Calculated properties

| formula | space group | case | expt. | functional | remark | result |
|---|---|---|---|---|---|---|
| YTlS2 | C2/m | - | - | DFT (PBEsol) | - | mean linear thermal expansion coefficient at 300 K 17.08 10⁻⁶/K; mean Grüneisen parameter at 300 K 1.685; heat capacity at constant pressure at 300 K 96.84 J/(mol K); entropy at 298.15 K 155.60 J/(mol K) |
| tetragonal RuAl (ruthenium monoaluminide) | P4/mmm, #123 | - | - | DFT (r2SCAN) | - | mean linear thermal expansion coefficient at 300 K 7.663 10⁻⁶/K; mean Grüneisen parameter at 300 K 1.810; heat capacity at constant pressure at 300 K 45.78 J/(mol K); entropy at 298.15 K 50.46 J/(mol K) |
| tetragonal Ca₂MgNBi | P4/mmm, #123 | - | - | DFT (r2SCAN) | - | mean linear thermal expansion coefficient at 300 K 13.33 10⁻⁶/K; mean Grüneisen parameter at 300 K 1.473; heat capacity at constant pressure at 300 K 114.50 J/(mol K); entropy at 298.15 K 150.00 J/(mol K) |
| rhombohedral LuGaB₂O₆ | R3̄, #148 | - | - | DFT (r2SCAN) | - | mean linear thermal expansion coefficient at 300 K 4.483 10⁻⁶/K; mean Grüneisen parameter at 300 K 0.915; heat capacity at constant pressure at 300 K 157.4 J/(mol K); entropy at 298.15 K 148.5 J/(mol K) |
| L21 HfPd₂Al | - | - | linear thermal expansion coefficient 14 10⁻⁶/K (cubic Heusler, 293 to 723 K, high-temperature powder x-ray diffraction) | PET-OMAD-S (machine-learned potential) | - | mean linear thermal expansion coefficient at 300 K 13.26 10⁻⁶/K; mean Grüneisen parameter at 300 K 2.543; heat capacity at constant pressure at 300 K 98.36 J/(mol K); entropy at 298.15 K 163.12 J/(mol K) |
| zinc-blende MgSe | F-43m | at 1.5 GPa | MgSe (phase not stated) at ambient pressure: standard entropy 62.8 J/(mol K) (298 K); MgSe (rock salt, Fm-3m) at ambient pressure: heat capacity 47.98 J/(mol K) (298 K) | PET-OMAD-S (machine-learned potential) | - | mean linear thermal expansion coefficient at 300 K 3.083 10⁻⁶/K; mean Grüneisen parameter at 300 K 0.324; heat capacity at constant pressure at 300 K 45.90 J/(mol K); entropy at 298.15 K 69.04 J/(mol K) |
| ZrSnO4 | I41md | - | - | DFT (PBEsol) | - | mean linear thermal expansion coefficient at 300 K 2.665 10⁻⁶/K; mean Grüneisen parameter at 300 K 0.614; heat capacity at constant pressure at 300 K 115.74 J/(mol K); entropy at 298.15 K 114.72 J/(mol K) |
| cotunnite-type magnesium dihydride (MgH2) | - | - | MgH2 (P42/mnm): heat capacity 35.4 J/(mol K) (298.15 K, evaluated compilation), standard entropy 31 J/(mol K) (298 K) | DFT (PBEsol) | doubtful | mean linear thermal expansion coefficient at 300 K 24.69 10⁻⁶/K; mean Grüneisen parameter at 300 K 2.003; heat capacity at constant pressure at 300 K 37.35 J/(mol K); entropy at 298.15 K 33.03 J/(mol K) |
| cubic MgAgSb (magnesium silver antimonide) | F4̄3m, #216 | - | linear thermal expansion coefficient 21 10⁻⁶/K (300 to 693 K, high-temperature powder X-ray diffraction) | PET-OMAD-S (machine-learned potential) | - | mean linear thermal expansion coefficient at 300 K 19.87 10⁻⁶/K; mean Grüneisen parameter at 300 K 2.084; heat capacity at constant pressure at 300 K 74.79 J/(mol K); entropy at 298.15 K 121.65 J/(mol K) |
| Ba2SrSeO6 | Fm-3m | - | - | DFT (PBEsol) | - | mean linear thermal expansion coefficient at 300 K 11.81 10⁻⁶/K; mean Grüneisen parameter at 300 K 1.799; heat capacity at constant pressure at 300 K 204.8 J/(mol K); entropy at 298.15 K 249.1 J/(mol K) |
| rock-salt CsBr | Fm-3m | - | CsBr (Pm-3m): linear thermal expansion coefficient 47.4 10⁻⁶/K (293 K), Grüneisen parameter 1.98, heat capacity 51.8 J/(mol K) (298 K), standard entropy 113.05 J/(mol K) (298 K) | DFT (LDA) | - | mean linear thermal expansion coefficient at 300 K 27.91 10⁻⁶/K; mean Grüneisen parameter at 300 K 1.475; heat capacity at constant pressure at 300 K 51.28 J/(mol K); entropy at 298.15 K 112.12 J/(mol K) |
| pyrite-type ruthenium diselenide (RuSe2) | - | - | linear thermal expansion coefficient 8.87 10⁻⁶/K (powder, 298 K, X-ray diffraction), heat capacity 69.96 J/(mol K) (powder, 298.15 K, adiabatic calorimetry), standard entropy 80.07 J/(mol K) (298.15 K, adiabatic calorimetry from 5 K) | PET-OMAD-S (machine-learned potential) | - | mean linear thermal expansion coefficient at 300 K 8.326 10⁻⁶/K; mean Grüneisen parameter at 300 K 1.635; heat capacity at constant pressure at 300 K 69.57 J/(mol K); entropy at 298.15 K 81.81 J/(mol K) |
| tetragonal Pt (platinum) | I4/mmm, #139 | - | Pt (Fm-3m): linear thermal expansion coefficient 9 10⁻⁶/K (at STP), heat capacity 26.4 J/(mol K) (1858 data), standard entropy 41.84 J/(mol K) (298 K); Pt (face-centered cubic, Fm-3m): linear thermal expansion coefficient 9 10⁻⁶/K; Pt (fcc, Fm-3m): linear thermal expansion coefficient 9 10⁻⁶/K (293 K), Grüneisen parameter 2.54 | DFT (PBEsol) | - | mean linear thermal expansion coefficient at 300 K 7.569 10⁻⁶/K; thermal expansion coefficient across the c axis at 300 K 5.417 10⁻⁶/K; thermal expansion coefficient along the c axis at 300 K 11.87 10⁻⁶/K; mean Grüneisen parameter at 300 K 2.330; heat capacity at constant pressure at 300 K 25.27 J/(mol K); entropy at 298.15 K 40.05 J/(mol K) |
| monoclinic Ca₂SnPtO₆ (calcium tin platinum oxide) | C2/m, #12 | - | - | PET-OMAD-S (machine-learned potential) | - | mean linear thermal expansion coefficient at 300 K 9.119 10⁻⁶/K; mean Grüneisen parameter at 300 K 1.412; heat capacity at constant pressure at 300 K 197.7 J/(mol K); entropy at 298.15 K 191.4 J/(mol K) |
| chalcopyrite MgSnAs₂ | - | - | - | DFT (r2SCAN) | - | mean linear thermal expansion coefficient at 300 K 4.538 10⁻⁶/K; mean Grüneisen parameter at 300 K 0.524; heat capacity at constant pressure at 300 K 93.24 J/(mol K); entropy at 298.15 K 138.04 J/(mol K) |
| orthorhombic ScAlB₄ (scandium aluminum boride) | Pmmm, #47 | - | - | DFT (r2SCAN) | - | mean linear thermal expansion coefficient at 300 K 7.638 10⁻⁶/K; mean Grüneisen parameter at 300 K 1.570; heat capacity at constant pressure at 300 K 96.48 J/(mol K); entropy at 298.15 K 69.60 J/(mol K) |